DFT results

V₂InN (R3m) | PBEsol+DMFT | electronic heat capacity coefficient γ: 10.324 mJ/(mol K²)
MgRh₂B₂ (I4/mmm) | PBEsol+DMFT | electronic heat capacity coefficient γ: 1.855 mJ/(mol K²)
MgHfO₃ (R3c) | r2SCAN meta-GGA | vibrational entropy (50 K): 4.5 J/(mol K) | vibrational entropy (100 K): 18.5 J/(mol K) | vibrational entropy (200 K): 55.0 J/(mol K) | vibrational entropy (298 K): 88.5 J/(mol K) | vibrational entropy (600 K): 163.0 J/(mol K) | vibrational entropy (1000 K): 224.0 J/(mol K)
Pd₄Pt₂Au₃ (C2/m) | r2SCAN meta-GGA | energy above hull: 55 meV/atom | cohesive energy: 4.26 eV/atom | states at Fermi level: 0.99 per eV per atom | unenhanced Sommerfeld coefficient: 21.06 mJ/(mol K²) | density: 16.41 g/cm³ | formation energy with spin-orbit coupling: -0.044 eV/atom
Sc₂Ni₂Sn (P4/mbm) | r2SCAN, harmonic | ratio of the lowest phonon gap's upper edge to its lower (1 if there is no gap) by r2SCAN: 1 | zero-point energy by r2SCAN: 29.1 meV per atom | vibrational entropy at 298 K by r2SCAN: 171.0 J/(mol K)
C15 YCo₂, double counting: fixed, bands: pbesol, kelvin: 600 | PBEsol+DMFT at 600 K with a fixed double counting, paramagnetic | paramagnet's gap by DMFT: 0.0 eV | mass enhancement by DMFT: 1.64 | electronic heat capacity coefficient γ by DMFT, per formula unit: 13.3 mJ/(mol K²) | paramagnet's largest lasting local moment along one axis by DMFT: 0.39 μB | largest instantaneous local moment along one axis by DMFT: 1.50 μB [measured: YCo2 (Fd-3m): band gap = 0 eV (a metal, no gap), Sommerfeld coefficient = 36.3 mJ/(mol K²)]
Sr₂Tc₂Si₂C (C2/m) | r2SCAN meta-GGA | energy above hull: 0.0 meV/atom | cohesive energy: 5.16 eV/atom | states at Fermi level: 0.57 per eV per atom | unenhanced Sommerfeld coefficient: 9.45 mJ/(mol K²) | density: 5.11 g/cm³
MgCr2S4 (Fd-3m) | r2SCAN meta-GGA | vibrational entropy (50 K): 7.7 J/(mol K) | vibrational entropy (100 K): 35.0 J/(mol K) | vibrational entropy (200 K): 105.7 J/(mol K) | vibrational entropy (298 K): 162.4 J/(mol K) | vibrational entropy (600 K): 275.1 J/(mol K) | vibrational entropy (1000 K): 362.6 J/(mol K)